DFT results

Formula & Space group & System & Theory & Remark & Result & experiment \\
\hline
Pd3AuP8 & R-3 & - & r²SCAN & - & resistivity times mean free path along worst axis 25.1 ×10⁻¹⁶ Ω m² & - \\
orthorhombic U$_3$N$_5$ & Cmcm & - & r²SCAN & - & largest atomic moment 0.95 μB; magnetisation 0.00 T; lead of parallel spins over the best other order -7 meV per magnetic atom & - \\
triclinic OsAg$_2$TlCl$_8$ & P-1 & - & r²SCAN+rVV10 & - & net moment 0.00 μB per atom & - \\
K3Ag3As2 & R-3m & - & r²SCAN-L & - & volume 27.8 Å³ per atom & volume = 27.64 Å³/atom (diffraction) \\
stannite-type ZnCu$_2$SiTe$_4$ & - & - & GGA-PBEsol & - & volume 26.0 Å³ per atom & - \\
Ba3Sb2O & Pbam & electrons & r²SCAN with spin–orbit coupling & The undoped crystal's own electrons and holes change the coefficient by 10 μV/K or more up to 10¹⁸ per cm³ at 600 K and up to 10¹⁹ at 900 K, and the second set's often at heavier doping and lower temperature too. Those values hang on the gap, and on giving electrons and holes the same relaxation time. r2SCAN usually makes a gap too narrow. HSE06 gives these bands a gap of 0.90 eV & highest power factor over relaxation time (300 K) 11 ×10¹⁰ W/(m K² s); highest power factor over relaxation time (600 K) 23 ×10¹⁰ W/(m K² s); highest power factor over relaxation time (900 K) 29 ×10¹⁰ W/(m K² s) & - \\
Ca2InGa3Al4 & P-4m2 & - & r²SCAN & - & mean interband ε2 from 800 to 2500 nm 23 & - \\
tetragonal ReK$_2$Cl$_5$F & I4mm & - & r²SCAN+rVV10 & - & hole mass (in the ab plane) 2.9 m_e; hole mass (along c) 1.7 m_e & - \\